{"compound": "interface between Er3Si5 and Si(110), with O segregated at the interface", "method": "r2SCAN with HSE06 band edges", "remark": "this method failed its lab check; 4f levels left out", "electron barrier [eV]": 0.50, "hole barrier [eV]": 0.61}
{"compound": "La1 Ni1 Pt1 Sn2", "space_group": "P2_1/m", "method": "r2SCAN", "interband ε2 (0.5 eV)": 62, "interband ε2 (0.75 eV)": 44, "interband ε2 (1 eV)": 32, "interband ε2 (1.25 eV)": 24, "interband ε2 (1.5 eV)": 19, "interband ε2 (2 eV)": 13}
{"compound": "CaF2-type UN2", "system": "negative charge carriers (e⁻)", "method": "HSE06 with spin–orbit coupling", "Seebeck coefficient at 900 K (doping 1e+18 per cm³) [μV/K]": -689, "Seebeck coefficient at 900 K (doping 1e+19 per cm³) [μV/K]": -640, "Seebeck coefficient at 900 K (doping 1e+20 per cm³) [μV/K]": -444, "Seebeck coefficient at 900 K (doping 1e+21 per cm³) [μV/K]": -254}
{"compound": "Ir1 La3 Mg1", "space_group": "P-1", "method": "r2SCAN", "elastic constant (C24) [GPa]": 0.5, "elastic constant (C25) [GPa]": 5.2, "elastic constant (C26) [GPa]": 11.2, "elastic constant (C34) [GPa]": -0.4, "elastic constant (C35) [GPa]": 8.8, "elastic constant (C36) [GPa]": 7.3}
{"compound": "Al2 Bi1 In1 P2", "space_group": "P3m1", "method": "LDA", "remark": "doubtful: it includes the strain energy of another functional's geometry", "formation energy [eV/atom]": -0.1}
{"compound": "Co1 Ge1 Ir1 Sc1", "space_group": "F-43m", "system": "external pressure of 20 GPa", "method": "PBEsol+DMFT", "calculated band gap [eV]": 0.0}
{"compound": "MgMo2O4", "space_group": "Cm", "method": "r2SCAN+U", "calculated band gap [eV]": 1.8}
{"compound": "Ba6Ge2NF", "space_group": "P21/c", "method": "r2SCAN with spin–orbit coupling", "remark": "The undoped crystal's own electrons and holes change the coefficient by 10 μV/K or more up to 10¹⁸ per cm³ at 600 K and up to 10¹⁹ at 900 K, and the second set's often at heavier doping and lower temperature too. Those values hang on the gap, and on giving electrons and holes the same relaxation time. r2SCAN usually makes a gap too narrow. HSE06 gives these bands a gap of 0.78 eV", "undoped carriers of each sign (300 K) [per cm³]": 2.5e+14, "undoped carriers of each sign (600 K) [per cm³]": 3.1e+17, "undoped carriers of each sign (900 K) [per cm³]": 4.9e+18}
{"compound": "SrTeSe2", "space_group": "Pm", "system": "Br on Se's site, site 2c at 0.51 0.25 0.14", "method": "DD-RSH-CAM", "transition level above valence band (+1/0) [eV]": 0.97, "transition level below conduction band (+1/0) [eV]": 0.00}
{"compound": "NiCuAl3", "space_group": "I4mm", "method": "r2SCAN", "net magnetic moment [μB/atom]": 0.0}
{"compound": "C16H20CoO10", "space_group": "P-1", "method": "r2SCAN+rVV10", "Curie Weiss temperature [K]": -2.4}
{"compound": "Ti2VGaC", "space_group": "P4/mmm", "method": "r2SCAN", "absorption of a small sphere in water (400 to 700 nm) [μm²/μm³]": 11, "absorption of a small sphere in water (700 to 1350 nm) [μm²/μm³]": 4.0}
{"compound": "Sb2 U1", "space_group": "P4/nmm", "system": "+1% axial strain in the [100] direction", "method": "SevenNet-0 (machine-learned potential)", "volume [Å³/atom]": 27, "lab value": "unstrained Sb2 U1 (P4/nmm): volume 26.59 Å³/atom (diffraction)"}
{"compound": "CsY5S8", "space_group": "C2/m", "method": "r2SCAN+rVV10", "elastic constant (C11) [GPa]": 82.3, "elastic constant (C12) [GPa]": 30.0, "elastic constant (C13) [GPa]": 29.0, "elastic constant (C22) [GPa]": 108, "elastic constant (C23) [GPa]": 23.0, "elastic constant (C33) [GPa]": 68.6}
{"compound": "Ni1 Te3 Tl1 U1", "space_group": "Cmcm", "method": "r2SCAN+rVV10", "sizes of spin moments (with spin-orbit coupling, Ni) [μB]": 0.71, "sizes of spin moments (with spin-orbit coupling, U) [μB]": 1.98}
{"compound": "Au1 Er1", "space_group": "Cmcm", "method": "r2SCAN", "states at the Fermi level per eV per atom of its element (Er 5d)": 0.88, "states at the Fermi level per eV per atom of its element (Au 5d)": 0.041}
{"compound": "åkermanite-type Ba2CoGe2O7", "system": "600 K", "method": "r2SCAN+U", "lattice thermal conductivity within one 100 nm grain (a) [W/(m K)]": 1.2, "lattice thermal conductivity within one 100 nm grain (b) [W/(m K)]": 1.2, "lattice thermal conductivity within one 100 nm grain (c) [W/(m K)]": 0.93}
{"compound": "MnPt6In", "space_group": "P4/mmm", "method": "PBEsol+DMFT", "largest lasting moment of a d shell in the paramagnet [μB]": 3.878, "largest instantaneous moment of a d shell [μB]": 3.994}
{"compound": "Mg1 Se4 Sn2", "space_group": "C2", "method": "r2SCAN+rVV10", "calculated least direct gap with spin-orbit coupling [eV]": 1.16}
{"compound": "Ge2 Pb1", "space_group": "I4_1/amd", "method": "HSE06", "calculated band gap [eV]": 0.0}
{"compound": "SnBiP", "space_group": "C2/m", "method": "r2SCAN+rVV10", "field gradient Vzz (P) [×10²¹ V/m²]": -4.60, "field gradient's asymmetry (P)": 0.90}
{"compound": "Cu1 Ga1 Pd1 Pt1", "space_group": "F-43m", "method": "r2SCAN", "remark": "elastically unstable", "elastic constant (C11) [GPa]": 148, "elastic constant (C12) [GPa]": 216, "elastic constant (C44) [GPa]": 87.9}
{"compound": "triclinic CuWO4", "space_group": "P-1", "method": "HSE06", "sizes of the largest moments within atomic spheres (Cu) [μB]": 0.77, "lab value": "ordered moment 0.67 μB (triclinic cuproscheelite, for Cu)"}
{"compound": "Ba1 F1 N1 Sr1", "space_group": "R3m", "system": "hole transport", "method": "r2SCAN with spin–orbit coupling", "remark": "The holes are so heavy that they may hop rather than move in bands, which the calculation assumes", "Seebeck coefficient at 600 K (doping 1e+18 per cm³) [μV/K]": 904, "Seebeck coefficient at 600 K (doping 1e+19 per cm³) [μV/K]": 706, "Seebeck coefficient at 600 K (doping 1e+20 per cm³) [μV/K]": 507, "Seebeck coefficient at 600 K (doping 1e+21 per cm³) [μV/K]": 309}
{"compound": "Na3 Sc1 Te6 Y2", "space_group": "C2/m", "method": "r2SCAN+rVV10", "energy above hull [meV/atom]": 5, "cohesive energy [eV/atom]": 4.13, "density [g/cm³]": 4.84, "formation energy with spin-orbit coupling [eV/atom]": -1.508}
{"compound": "Fe6 Mn6 Zr1", "space_group": "Cm", "method": "r2SCAN", "states at the Fermi level per eV per atom of its element (Zr 4d)": 0.64, "states at the Fermi level per eV per atom of its element (Mn 3d)": 0.35, "states at the Fermi level per eV per atom of its element (Fe 3d)": 0.43}
{"compound": "Br5 Na2 Pu1", "space_group": "Cmcm", "method": "r2SCAN+U", "site moments (Pu) [μB]": 4.79}
{"compound": "VPt6Au", "space_group": "P4/mmm", "method": "r2SCAN", "volume [Å³/atom]": 15}
{"compound": "Ag1 Ru2", "space_group": "P-6m2", "method": "PET-OMat-S (machine-learned potential)", "formation energy [eV/atom]": 0.3}
{"compound": "Ge1 Mo1 N4 Na2", "space_group": "I-4", "system": "+0.8% axial strain in the [001] direction", "method": "r2SCAN", "volume [Å³/atom]": 14}
{"compound": "Fe25 Mo4", "space_group": "I-43m", "method": "r2SCAN", "field gradient Vzz (Mo) [×10²¹ V/m²]": 1.41, "field gradient's asymmetry (Mo)": 0.00, "quadrupole coupling size (Mo) [MHz]": 0.753, "highest NQR line (Mo) [MHz]": 0.226}
{"compound": "anatase TiO2", "space_group": "I4_1/amd", "system": "yttrium-vacancy pair (Y_Ti–V_O)", "method": "r2SCAN", "binding energy (positive if they attract) (Y_Ti(0) + v_O(+2) → Y_Ti–v_O(+2)) [eV]": 0.07}